r2SCAN gives MgRu$_{3}$Si$_{2}$ [P4/mmm, No. 123] a lightness in the CIE L*a*b* color space of 67, a CIELAB a* of -2, a CIELAB b* (+ yellow, − blue) of -6 and a metric chroma C*$_{ab}$ of 7.

r2SCAN+U predicts that Ca$_{2}$CrTaO$_{6}$ [P2$_{1}$/m, No. 11] has a shear modulus G of 105 GPa, a modulus of elasticity of 264 GPa, a Poisson coefficient of 0.26, a density of 5.89 g cm⁻³, an inverse volume compressibility of 181 GPa and a universal anisotropy index A^U of 0.10.

HSE06 gives Ba$_{2}$CdS$_{3}$ [P-3m1, No. 164] (remark: doubtful) a reciprocal of the direction-averaged inverse hole effective mass of 0.743 m₀.

r2SCAN+rVV10 predicts that CsTbCdSe$_{3}$ [Cmcm, No. 63] (calculated at 600 K) has a lattice thermal conductivity κ$_{L}$ of an individual 100 nm crystallite along the a axis of 0.81 W/(m K), an intragrain lattice thermal conductivity along b for a grain size of 100 nm of 0.27 W/(m K) and a single-grain lattice thermal conductivity κ$_{l}$ (c axis, 100 nm grain) of 0.63 W/(m K).

r2SCAN+U+rVV10 gives TlMnVCl$_{6}$ [C2, No. 5] an energy above the convex hull of 28 meV/atom, a density of 3.56 g cm⁻³ and an energy of formation including the spin-orbit interaction of -1.439 eV per atom.

r2SCAN+rVV10 predicts that NdBN$_{2}$ (100) [P2$_{1}$, No. 4] (remark: 4f levels left out) has an E$_{vac}$ − E$_{VBM}$ of 5.3 eV.

r2SCAN+rVV10 predicts that AgZn$_{2}$GaTe$_{4}$ [I-42m, No. 121] (calculated at 300 K) has a lattice thermal conductivity κ$_{L}$ of an individual 100 nm crystallite along the a axis of 2.3 W/(m K), an intragrain lattice thermal conductivity along b for a grain size of 100 nm of 2.3 W/(m K) and a single-grain lattice thermal conductivity κ$_{l}$ (c axis, 100 nm grain) of 1.9 W/(m K).

r2SCAN predicts that Ta$_{8}$CuAu$_{3}$ (103) [P4/mmm, No. 123] has an E$_{surf}$ of 2.3 J m-2.

r2SCAN+rVV10 predicts that Au$_{2}$GaBr$_{6}$ [C2/c, No. 15] has a shortest Ga–Br distance of 2.29 Å and a shortest Au–Br distance of 2.47 Å.

r2SCAN predicts that Th$_{5}$Ge$_{4}$As [Immm, No. 71] has a density of 9.01 g cm⁻³, a formation energy with respect to competing phases of 1 meV/atom, an E$_{coh}$ per atom of 5.88 eV per atom and a density of states at the Fermi level of 0.32 per eV per atom.

r2SCAN shifted to the HSE06 gap gives Gd2ZrO5 [Cmcm] a photon energy at which the direct absorption coefficient reaches 1 μm⁻¹ of 5.86 eV, a calculated absorption onset relative to the band gap of 0.37 eV, a photon energy at which the direct absorption coefficient reaches 10 μm⁻¹ of 6.35 eV, an α at 589 nm (direct transitions only) of 0.00 per μm and a maximum theoretical PV efficiency for a 0.5-micrometer-thick absorber (direct absorption only) of 0.0 %.

GW (G0W0 from PBEsol) predicts that 2H-WS$_{2}$ [P6$_{3}$/mmc, No. 194] has a calculated E$_{g}$ of 1.5 eV. As measured, WS2 (P63/mmc) has a band gap of 1.32 eV (indirect, bulk).

r2SCAN+rVV10 predicts that F-43m SiC(110) on R-3m Bi2Se3(0001) has a work per unit area to separate the interface into two free surfaces of 0.635 J m-2, a closest atomic contact across the interface of 2.04 Å and an interfacial dipole energy of 0.399 eV.

r2SCAN+U gives double perovskite Ba$_{2}$NiOsO$_{6}$ (remark: metallic, and in good metals electrons carry most of the heat) an electronic thermal conductivity at 300 K from the Wiedemann–Franz law (PBEsol) of 10 W/(m K), a B/G of 2.17, a longitudinal sound velocity of 5.46 km/s, a transverse sound velocity of 2.92 km/s, an average sound velocity of 3.26 km/s, a Debye temperature (Θ$_{D}$) of 413 K and a κ$_{L}$,min of 1.1 W/(m K).

r2SCAN+rVV10 predicts that Ca$_{3}$LaBi$_{3}$ [P2$_{1}$3, No. 198] has a bandgap pressure coefficient α$_{P}$ of -21.9 meV/GPa, a calculated band-gap deformation potential dE_g/d ln V of 0.93 eV, a calculated volume deformation potential of the minimum direct band gap of 1.38 eV and an inverse volume compressibility of 42.3 GPa.

r2SCAN+rVV10 gives Cs$_{6}$At$_{2}$Br$_{3}$ [C2/m, No. 12] a number of electrons outside the atoms per formula unit of 0.40.

r2SCAN shifted to the HSE06 gap gives SrBi$_{2}$PdO$_{6}$ [R3, No. 146] a refractive index for 589 nm light polarised normal to the c axis of 2.88 and a n (E ∥ c, λ = 589 nm) of 2.71.

rVV10 gives substitutional Mg on the Cu site (Mg$_{Cu}$) in orthorhombic CuGeO$_{3}$ (25% Mg-doped) (remark: not the ground state) a calculated largest spacing between adjacent energy levels near the Fermi level of 0.233 eV and a calculated occupied-unoccupied gap of 0.233 eV. When undoped CuGeO3 (Pmma) is measured, the optical gap is 3.5 eV (roughly, at an unstated temperature, from the absorption edge).

r2SCAN predicts that SrVF6 [R-3m] has a largest local spin magnetic moment μ$_{spin}$ of 0.963 μ_B.

r2SCAN gives cubic struvite analogue CsMgAsO$_{4}$·6H$_{2}$O (remark: elastically unstable) an elastic constant C$_{11}$ of 50.0 GPa, an elastic constant C$_{12}$ of 44.5 GPa and an elastic constant C$_{44}$ of -0.8 GPa.

r2SCAN gives B2 IrAl (external pressure of 4 GPa) an electronic density of states near the Fermi level (within about 0.2 eV) of 0.241 states/eV per atom and a mean Fermi velocity ⟨v$_{F}$⟩ of 4.809 10⁵ m/s.

r2SCAN+U gives Na$_{4}$CuO$_{3}$ [Cc, No. 9] a local magnetic moment on Cu of 0.59 μ_B.

r2SCAN predicts that La3IrAl3Ge2 [P-62m] has a lightness in the CIE L*a*b* color space of 76, a CIELAB a* of -1, a CIELAB b* (+ yellow, − blue) of -2 and a metric chroma C*$_{ab}$ of 2.

r2SCAN gives LaNb$_{3}$O$_{9}$ [C2, No. 5] a main Raman peak position of 179 cm^-1, a % of total integrated Raman intensity in the dominant peak of 16, a differential Raman cross section per unit volume of the strongest line of 1300 ×10⁻⁹ per cm per sr, a total Raman scattering efficiency of 8100 ×10⁻⁹ per cm per sr and an average electronic contribution to the dielectric constant of 5.26.